Calculated properties

In5As11O24 in C2
functional: r2SCAN+rVV10
D_calc: 5.33 g/cc
decomposition energy (negative if stable): 33 meV/atom
cohesive energy per atom: 4.34 eV per atom

RbMgCrF6 in Imma
functional: r2SCAN+U shifted to the HSE06 gap
direct-transition absorption onset at α = 1 × 10⁴ cm⁻¹: 5.45 eV
theoretical absorption threshold measured from the band-gap energy: 0.32 eV
direct-transition absorption onset at α = 10 × 10⁴ cm⁻¹: 7.96 eV
α at 589 nm (direct transitions only): 0.00 per μm
ideal solar conversion efficiency of a 0.5 micron thick PV cell without phonon-assisted absorption: 0.0 %

Mg2Pd8Ga in C2/m
functional: r2SCAN meta-GGA
interband imaginary permittivity ε″ at 0.5 eV: 66
interband imaginary permittivity ε″ at 0.75 eV: 51
interband imaginary permittivity ε″ at 1 eV: 40
interband imaginary permittivity ε″ at 1.25 eV: 30
interband imaginary permittivity ε″ at 1.5 eV: 26
interband imaginary permittivity ε″ at 2 eV: 18

α-rhombohedral B, P = 5 GPa
functional: HSE06 hybrid DFT
theoretical direct band gap: 2.417 eV
expt.: B (amorphous): smallest direct gap = 1.38 eV (film, from spectral dependence of imaginary permittivity, optical constants)

Pt3GeBi5 in P31m
functional: r2SCAN+rVV10
mean Bader atomic volume of platinum: 22.1 Å^3
mean Bader atomic volume of germanium: 21.6 Å^3
mean Bader atomic volume of bismuth: 26.9 Å^3

SrCuO2 in Cmcm
functional: HSE06 hybrid DFT
theoretical bandgap: 3.3 eV
expt.: optical gap = 1.42 eV (roughly, for light polarised along the Cu–O chains, at 300 K, by optical absorption and photoreflectance, on a single crystal)

Sc5CoPd2 in Pbam
functional: r2SCAN meta-GGA
partial DOS of Sc 3d states at EF per eV and Sc atom: 0.59
partial DOS of Co 3d states at EF per eV and Co atom: 0.28
partial DOS of Pd 4d states at EF per eV and Pd atom: 0.12

α-AlF3, Ti-for-Al substitution
functional: HSE06 hybrid DFT
zero-phonon line energy E_ZPL for capture of an electron by the defect with charge +1: 5.72 eV
reorganization energy for electron capture by the q = +1 defect: 1.64 eV
average phonon energy for electron capture in charge state +1: 87 meV
Huang–Rhys factor (lower bound) for electron capture in the +1 charge state: 18.8
classical barrier for electron capture by multiphonon emission at a center of charge +1: 2.53 eV
luminescence peak if a centre of charge +1 captures an electron radiatively: 4.08 eV

SrRu4As12 in Im-3
functional: r2SCAN meta-GGA
B0: 132 GPa

monoclinic HfO2, pair made of a N-for-O substitution and a Nb-for-Hf substitution
functional: PBE0
remark: the host may rearrange around N_O–Nb_Hf(+4); the host may rearrange around N_O(+3)
binding energy (positive means attraction) for (N_O–Nb_Hf)^+4 formed from N_O^+3 + Nb_Hf^+1: -0.38 eV

PbBAsO5 in P31, calculated at 300 K
functional: r2SCAN meta-GGA
percentage ratio of third-order to harmonic forces under classical thermal sampling: 14

Rb2SiP4O13 in P-1
functional: r2SCAN meta-GGA
εs: 6